Calculated properties

Within HSE, N at the O position in witherite (BaCO<sub>3</sub>) (site 4c at 0.09 0.25 0.6) (remark: further charges may be stable) is found to have a (0/-) charge transition level above the VBM of 3.11 eV and a (0/-) charge transition level below the CBM of 3.16 eV.
Within r2SCANh, dolomite-type BaTi(BO<sub>3</sub>)<sub>2</sub> (remark: without LO-TO splitting) is found to have a highest Γ-point phonon frequency of 1249 cm^-1.
Within r2SCAN+DMFT at 600 K with U = 7 eV and a fixed double counting, paramagnetic, MnFeB<sub>3</sub> in Cmcm (u: 7.0, double counting: fixed, bands: r2scan, kelvin: 600) is found to have a PM-state E<sub>gap</sub> (DMFT) of 0.0 eV and a largest equal-time local moment ⟨m_z²⟩^(1/2) from dynamical mean-field theory (DMFT) of 2.351 μ_B.
Within GGA-PBEsol, SnHfSi<sub>2</sub>O<sub>7</sub> in C2 (remark: doubtful) is found to have a hole effective mass (harmonic mean over directions) of 2.035 m_e.
Within r²SCAN, Ca<sub>2</sub>AuAs in Fm-3m (remark: without LO-TO splitting) is found to have a highest Γ-point phonon frequency of 192 cm^-1.
Within r²SCAN, Sn<sub>5</sub>C<sub>3</sub>Si<sub>2</sub> in Cm is found to have a density of electronic states g(E) within roughly 0.2 eV on either side of the Fermi level of 0.106 states/eV per atom.
Within r²SCAN, LaNiSn in P-62m is found to have a density of states at the Fermi energy of 0.24 per eV per atom.
Li<sub>3</sub>VO<sub>4</sub> in Pmn2<sub>1</sub> was studied in HSE, where its formation energy equals -2.45 eV atom⁻¹.
Within HSE, Mg3Ni5O8 in R-3m is found to have a computed bandgap energy of 4.64 eV.
Ag<sub>2</sub>CdGeTeSe<sub>3</sub> in Cm was studied in r2SCAN+rVV10, where its elastic tensor component C<sub>11</sub> equals 74.5 GPa, its elastic tensor component C<sub>12</sub> equals 30.3 GPa, its elastic tensor component C<sub>13</sub> equals 42.8 GPa, its elastic tensor component C<sub>22</sub> equals 67.5 GPa, its elastic tensor component C<sub>23</sub> equals 40.3 GPa and its elastic tensor component C<sub>33</sub> equals 58.3 GPa.
HoNiGe<sub>3</sub> in Cmmm was studied in r²SCAN, where its elastic tensor component C<sub>44</sub> equals 51.4 GPa, its elastic tensor component C<sub>55</sub> equals 60.0 GPa and its elastic tensor component C<sub>66</sub> equals 75.4 GPa.
Cs<sub>2</sub>ZrTe<sub>3</sub>O<sub>12</sub> in R-3m was studied in r²SCAN, where its bulk elastic modulus equals 121 GPa.
Within r2SCAN+rVV10, Y<sub>8</sub>BTe<sub>3</sub>Se<sub>3</sub> in R-3m is found to have a reflectance at 450 nm of 25 %, a reflectance at 550 nm of 29 %, a reflectance at 633 nm of 38 % and a reflectance at 650 nm of 40 %.
Within r2SCAN+rVV10 with HSE06 band edges, interstitial Al in CaAl<sub>2</sub>Te<sub>4</sub> in P4/nbm (remark: further charges may be stable) is found to have an emission FWHM at 300 K for electron capture in charge state +2 of 0.37 eV.
A Sn vacancy in Cs<sub>2</sub>CdSn<sub>3</sub>Se<sub>8</sub> in P2<sub>1</sub>2<sub>1</sub>2<sub>1</sub> (site 4a at 0.24 0.44 0.32, in the growth that favours it most) was studied in r2SCAN+rVV10 with HSE06 band edges (remark: further charges may be stable), where its E<sub>form</sub> (E<sub>F</sub> at midgap) equals 1.50 eV.
Ti3Ga4 in I4/mmm was studied in r²SCAN, where its mean Bader charge on titanium atoms equals 1.13 e and its mean Bader charge on gallium atoms equals -0.85 e.
MnInGaBr<sub>4</sub> in P2<sub>1</sub>/m was studied in r2SCAN+U+rVV10, where its maximum sphere-projected spin moment equals 4.39 μ_B.
YScSb in P4/nmm was studied in GGA-PBEsol, where its V/N equals 24.7 Å3/atom.
Within r²SCAN, Pt<sub>2</sub>ZnAl in I4/mmm is found to have a n(Pt 5d) per atom summed over filled states of 9.1, a platinum 5d band centre (filled states only, Fermi level at zero) of -4.27 eV, a n(Zn 3d) per atom summed over filled states of 10, a zinc 3d band centre (filled states only, Fermi level at zero) of -8.04 eV, a n(Al 3p) per atom summed over filled states of 2.5 and an aluminum 3p band centre (filled states only, Fermi level at zero) of -5.11 eV.
L11 PdAg was studied in r²SCAN, where its reflectance at 450 nm equals 55 %, its reflectance at 550 nm equals 56 %, its reflectance at 633 nm equals 59 % and its reflectance at 650 nm equals 60 %.
Within r²SCAN, ScTaAl in P4/nmm is found to have a density of states at the Fermi energy of 0.50 per eV per atom.
TiVCAs in P63mc was studied in r²SCAN, where its 3d-projected local density of states at the Fermi level per eV per titanium atom equals 0.29, its 3d-projected local density of states at the Fermi level per eV per vanadium atom equals 0.40, its 2p-projected local density of states at the Fermi level per eV per carbon atom equals 0.031, its 4s-projected local density of states at the Fermi level per eV per arsenic atom equals 0.009 and its 4p-projected local density of states at the Fermi level per eV per arsenic atom equals 0.066.
chalcopyrite CuGaSe2 in I-42d was studied in r²SCAN, where its (s<sub>11</sub> + s<sub>12</sub>) at T = 0 K equals 11.7 1/TPa, its elastic compliance constant s<sub>13</sub> at T = 0 K equals -6.81 1/TPa and its elastic compliance constant s<sub>33</sub> at T = 0 K equals 18.4 1/TPa.
Within r²SCAN, Sr<sub>9</sub>In<sub>3</sub>O<sub>2</sub> in P-3m1 is found to have a V<sub>zz</sub> at the O nucleus of -0.01 ×10²¹ V/m².
Within r²SCAN, ZrWSi in Pnma is found to have a mean Bader charge on zirconium atoms of 1.45 e, a mean Bader charge on tungsten atoms of -0.25 e and a mean Bader charge on silicon atoms of -1.21 e.
Within r2SCAN with HSE06's shift, amorphous Zn–Si–Ga–O (28.9 at.% Zn, 9.6 at.% Si, 5.3 at.% Ga and 56.1 at.% O) (remark: a learned potential made the glass) is found to have a refractive index (633 nm) of 1.823.
Gd<sub>5</sub>Te<sub>7</sub> in C2/m was studied in r²SCAN, where its crystal density equals 7.01 g cm⁻³, its energy relative to the most stable decomposition products equals 19 meV/atom, its crystal binding energy relative to isolated atoms equals 4.63 eV atom⁻¹ and its total density of states (TDOS) at E<sub>F</sub> equals 0.20 per eV per atom.
Experiment gives Na2HPO3·5H2O (Pmn21) a volume of 9.40 Å³/atom (diffraction). Within r2SCAN+rVV10, Na2HPO3·5H2O in Pmn21 is found to have a V/N of 9.2 Å3/atom.
hexagonal NbN(10-10) deposited on hexagonal TaB<sub>2</sub>(10-11) was studied in r2SCAN+rVV10, where its ideal work of separation (W<sub>sep</sub>) equals 2.47 J/m², its shortest distance across the interface equals 1.51 Å and its Φ(NbN) − Φ(TaB<sub>2</sub>) equals 0.87 eV.
Within r2SCAN+rVV10, a (01-15)-oriented surface of La<sub>4</sub>N<sub>3</sub> in R-3m is found to have a surface formation energy of 0.94 J/m².
A (001)-oriented surface of GdNiAl<sub>2</sub> in Cmcm (Al termination above GdNi) was studied in r²SCAN, where its local moment on the gadolinium atoms nearest the surface equals 7.19 μ_B.
ordered Hf<sub>0.5</sub>Ti<sub>0.5</sub>As in P-3m1 was studied in r²SCAN, where its V<sub>zz</sub> at the Hf nucleus equals -7.56 ×10²¹ V/m², its (V<sub>xx</sub> − V<sub>yy</sub>)/V<sub>zz</sub> at the Hf site equals 0.00, its Hf quadrupolar coupling constant C<sub>Q</sub> (absolute value) equals 616 MHz, its frequency of the uppermost Hf NQR line equals 132 MHz, its V<sub>zz</sub> at the Ti nucleus equals -1.76 ×10²¹ V/m² and its (V<sub>xx</sub> − V<sub>yy</sub>)/V<sub>zz</sub> at the Ti site equals 0.00.